Simulation summary

With DFT (r2SCAN), we obtain for Sr3BiO6 (space group P21/c) a Bi 6s orbital occupancy per atom of 1.0, a centre of gravity of the occupied Bi 6s states with respect to the Fermi energy of -7.82 eV, a Bi 6p orbital occupancy per atom of 1.1, a centre of gravity of the occupied Bi 6p states with respect to the Fermi energy of -3.21 eV, an O 2p orbital occupancy per atom of 5.1 and a centre of gravity of the occupied O 2p states with respect to the Fermi energy of -1.23 eV.
Calculations on CoRuP (space group P4/nmm, no. 129) with DFT (r2SCAN) yield a Co–P nearest-neighbor distance of 2.23 Å and a Ru–P nearest-neighbor distance of 2.25 Å.
With r²SCAN+U, we obtain for PdF2-type CoF2 a K/G of 2.52, a P-wave velocity V_P of 6.26 km/s, a transverse speed of sound of 3.19 km/s, a Debye sound velocity v_D of 3.57 km/s, a Debye temperature θ_D of 482 K and a κ_min of 1.4 W/(m K). When CoF2 (P42/mnm) is measured, the Debye temperature is 428 K (from elastic constants). When CoF2 (rutile, P42/mnm) is measured, the longitudinal speed of sound is 5.916 km/s (298 K, isotropic Hill average from single-crystal elastic constants, ultrasonic pulse) and the transverse speed of sound is 2.866 km/s (298 K, isotropic Hill average from single-crystal elastic constants, ultrasonic pulse).
Calculations on Y2NiIrAl (space group Imm2, no. 44) with DFT (r2SCAN) yield a ρλ product along the least favorable axis of 29.8 ×10⁻¹⁶ Ω m².
With r²SCAN+U, we obtain for MgCrBO4 (space group Pnma) (at 600 K) a phonon frequency below which 50% of the heat is carried for a grain size of 100 nm of 146 cm-1 and a phonon frequency below which 90% of the heat is carried for a grain size of 100 nm of 308 cm-1.
Calculations on LiTaOsSi (space group F-43m, no. 216) with r²SCAN shifted to the HSE06 gap yield a refractive index in the long-wavelength limit of 4.15, a high-frequency dielectric constant of 17.2, a real part of the complex refractive index at 589 nm of 5.29, a direct optical absorption onset E_onset at 1 μm⁻¹ of 2.32 eV, a calculated excess of the optical onset over the energy gap of 1.27 eV and a direct optical absorption onset E_onset at 10 μm⁻¹ of 2.33 eV.
Calculations on Y2Sc2BCl5 (space group C2/m) with DFT (r2SCAN) yield a mean net atomic charge of Y from Bader analysis of 1.71 e, a mean net atomic charge of Sc from Bader analysis of 1.61 e, a mean net atomic charge of B from Bader analysis of -2.54 e and a mean net atomic charge of Cl from Bader analysis of -0.82 e.
Calculations on Hg8Cd7PdO16 (010) (space group P-1, no. 2) with DFT (r2SCAN) (remark: perhaps lowered by a distortion) yield a surface energy of 0.73 J m⁻².
With DFT (r2SCAN), we obtain for MnNi2Al5 (space group I4/mmm, no. 139) a density of electronic states at ε_F of 0.23 per eV per atom.
Calculations on Y5S7 (space group C2/m, no. 12) with DFT (r2SCAN) yield a phonon energy ħω below which 50% of the resistivity ρ(77 K) arises of 16 meV.
With DFT (r2SCAN), we obtain for Sr8Pt2Au3 (space group Cmmm) a density of electronic states at ε_F of 0.61 per eV per atom.
With hybrid DFT (HSE06), we obtain for α-quartz SiO2 (shear strain of +2.4% between the [11-20] and [0001] directions) a photon energy at which the absorption coefficient reaches 10 μm⁻¹ of 9.633 eV, a reflectance at 589 nm of 3.709 %, a real part of the complex refractive index at 589 nm of 1.477, a 589 nm extinction coefficient of 0.000, a real part of the complex refractive index at 193 nm of 1.562 and a 193 nm extinction coefficient of 0.000. In the lab, unstrained SiO2 (quartz, P3121) shows a refractive index of 1.544 (at 589 nm, birefringent).
With r²SCAN+rVV10, we obtain for Mo2N(001) (I41/amd) on top of Ba2HfS4(001) (I4/mmm) a shortest interatomic distance across the interface of 2.57 Å and an interface dipole of 1.03 eV.
Calculations on LiTa3O8 (space group Pmma, no. 51) with DFT (r2SCAN) yield a m_e* (DOS) of 1.5 m_0, an effective conduction band density of states (300 K) of 4.8e+19 cm^-3, a splitting between the lowest and second-lowest conduction bands of 0.00 eV, a hole effective mass m_h* of 4.5 m_0, a valence-band density-of-states effective mass of 5.6 m_0 and an effective density of states in the valence band at room temperature of 3.3e+20 cm^-3.
With r²SCAN+rVV10, we obtain for Cs2Hf4Ti3C14Te6Se6 (space group P3, no. 143) a maximum on-site magnetic moment of 0.45 μB, a saturation magnetization of 0.00 T, a modulus of the electron spin polarization P(E_F) of 0.00 % and a magnetic energy difference ΔE = E_other − E_FM (lowest-energy other order) of -6 meV per magnetic atom.
With r²SCAN+DMFT at 600 K with U = 6 eV, J = 0.98 eV and a fixed double counting, we obtain for cubic Laves phase HfCr2 (u: 6.0, j: 0.98, double counting: fixed, bands: r2scan, kelvin: 600) a smaller of the magnetic-ion shares of the valence and conduction band edge states in DMFT, taken as 0 when no gap exists or a wide band sets it of 0.00 %.
Calculations on Zr6ZnGa (space group P4/mmm, no. 123) with DFT (r2SCAN) yield a shear modulus of elasticity of 52.1 GPa, an E of 133 GPa, a ν of 0.28, a crystal density of 6.91 g/cm^3, a modulus of hydrostatic compression of 100 GPa and a Ranganathan–Ostoja-Starzewski anisotropy index of 0.46.
With r²SCAN+rVV10, we obtain for a single Bi ↔ Se site swap in Bi2Se (space group P-3m1, no. 164) (charge: 0) a defect formation energy E_form of a closely spaced antisite pair of -0.23 eV.
Calculations on ordered GaAs0.875P0.125 (space group F-43m, no. 216) with DFT (r2SCAN) (remark: signs depend on the cell's orientation) yield a piezoelectric charge coefficient d14 of 3.8 pC/N.
Calculations on BaMgAuGa2 (100) (space group Imm2, no. 44) (slab thickness = 8.9 Å) with DFT (r2SCAN) yield a surface energy of 0.88 J m⁻².
With r²SCAN+rVV10, we obtain for Pt2PbBi (space group P-6m2, no. 187) an E_form of -0.28 eV/atom.
Calculations on LaRhGa2Si (space group Imm2, no. 44) with DFT (r2SCAN) yield a Drude plasma frequency of 3.81 eV, a root-mean-square Fermi velocity of 4.99 ×10⁵ m/s, a ρλ of 17.9 ×10⁻¹⁶ Ω m², a min. plasma freq. of 3.69 eV, a maximum plasma energy ħω_p of 4.00 eV and a best-axis ρλ of 16.5 ×10⁻¹⁶ Ω m².
With r²SCAN+rVV10, we obtain for Rb2CuI2Cl2 (space group Cmce, no. 64) a volume per atom of 32.8 Å³ per atom.
Calculations on Tl2CdPbS4 (space group P4/nbm, no. 125) with DFT (PBEsol) yield an E_form of -0.29 eV/atom.
Calculations on Mo3CrAl2C2 (space group P3m1) with SevenNet-0 (machine-learned potential) yield a second-order elastic constant C44 of 36.86 GPa, a VRH Poisson's ratio of 0.365, a speed of sound (longitudinal, polycrystalline) of 5.840 km/s, a transverse sound velocity v_t of the polycrystalline aggregate of 2.690 km/s and a θ_D^el of 385.3 K.
With r²SCAN + spin-orbit coupling, we obtain for Sb3O4F (space group P2/c, no. 13) a SOC-induced valence-band spin splitting of 0.00 meV, a valence-band spin-splitting strength α_v of 0.00 eV Å, a conduction-electron spin splitting of 0.00 meV and a spin-splitting coefficient α for conduction electrons of 0.00 eV Å.
Calculations on ScAg6Zn5 (space group Cmmm) with DFT (r2SCAN) yield a mean net atomic charge of Sc from Bader analysis of 1.57 e, a mean net atomic charge of Ag from Bader analysis of -0.43 e and a mean net atomic charge of Zn from Bader analysis of 0.20 e.
With HSE06+D3(BJ), we obtain for C17H15AsO4 (space group P1, no. 1) (remark: doubtful: it includes the strain energy of another functional's geometry) an E_form of -0.14 eV/atom.
With DFT (r2SCAN), we obtain for AgGaSeS (space group Cc) a second-order elastic constant C11 of 93.8 GPa, a second-order elastic constant C12 of 39.7 GPa, a second-order elastic constant C13 of 51.4 GPa, a second-order elastic constant C22 of 97.5 GPa, a second-order elastic constant C23 of 54.7 GPa and a second-order elastic constant C33 of 70.5 GPa.
Calculations on Ba3SbBO3 (space group P63/mmc) (temperature: 900, bands: hse06, carriers: holes, doping: 19) with strained cells' levels (r²SCAN, without spin-orbit coupling) yield a hole deformation potential Ξ_h of 2.0 eV.
With r²SCAN+rVV10 with HSE06 band edges, we obtain for P-3m1 CaI2(0001) on Fd-3m Si(111) a valence band lineup (CaI2 measured from Si) of -1.82 eV and a conduction band lineup (CaI2 measured from Si) of 1.34 eV.
With DFT (r2SCAN), we obtain for Sr2YCu3O7 (space group Pmmm) a net magnetic moment μ of 0.00 μB/atom.